Calculated properties

Compound  Symmetry  System  Method  Result  experiment
monoclinic SnWMoS<sub>6</sub>  Cm  +2% uniaxial strain along [010]  r2SCAN+D3(BJ)  lattice parameter a 15.84 angstrom; b 3.358 angstrom; length of lattice vector c 7.135 angstrom; mass per unit volume 5.479 g/cm3; mean nearest-neighbour distance 2.435 angstrom; shortest S–neighbor distance in the first coordination shell 2.348 angstrom  -
Tb4GaSbS9  Aea2  -  BLYP  lattice parameter a 13.823 angstrom; b 14.320 angstrom; length of lattice vector c 14.633 angstrom  a = 13.53, b = 13.85, c = 14.05 Å (293 K, diffraction, on the paper's own axes)
rhombohedral PdCu  R-3m  -  DFT-r2SCAN  lattice parameter a 2.709 angstrom; length of lattice vector c 12.67 angstrom; mass per unit volume 10.52 g/cm3; mean nearest-neighbour distance 2.627 angstrom; shortest Pd–neighbor distance in the first coordination shell 2.627 angstrom; maximum distance from Pd to its first-shell neighbors 2.709 angstrom  -
rhombohedral Ag<sub>4</sub>Co<sub>3</sub>IrTe<sub>8</sub>  R-3m  -  DFT-r2SCAN  lattice parameter a 7.727 angstrom; length of lattice vector c 23.86 angstrom; mass per unit volume 7.354 g/cm3; mean nearest-neighbour distance 2.597 angstrom; shortest Ag–neighbor distance in the first coordination shell 2.665 angstrom; maximum distance from Ag to its first-shell neighbors 2.677 angstrom  -
tetragonal Ta<sub>2</sub>Co  I4/mcm  Mg substituting for Co (MgCo), 1 in 8  DFT-r2SCAN  lattice parameter a 6.142 angstrom; length of lattice vector c 4.983 angstrom; average distance from the impurity site to the 10 nearest atoms 2.689 angstrom; lattice volume change on a per-atom basis 2.432 %  -
hexagonal PbTaSe<sub>2</sub>  P-6m2  -  PBE+D3  lattice parameter a 3.428 angstrom; length of lattice vector c 9.361 angstrom  a = 3.44, c = 9.35 Å (diffraction)
V2GaC  P63/mmc  Ni substituting for Ga, 1 in 8  DFT-r2SCAN  lattice parameter a 2.908 angstrom; length of lattice vector c 12.78 angstrom; average distance from the impurity site to the 12 nearest atoms 2.790 angstrom; lattice volume change on a per-atom basis -0.693 %  -
monoclinic CaCrF<sub>5</sub>  C2/m  Ni substituting for Cr (NiCr) (site 1 of 2), 1 in 4  DFT-r2SCAN  lattice parameter a 7.539 angstrom; b 8.146 angstrom; length of lattice vector c 7.546 angstrom; average distance from the impurity site to the 6 nearest atoms 1.938 angstrom; lattice volume change on a per-atom basis -0.468 %  -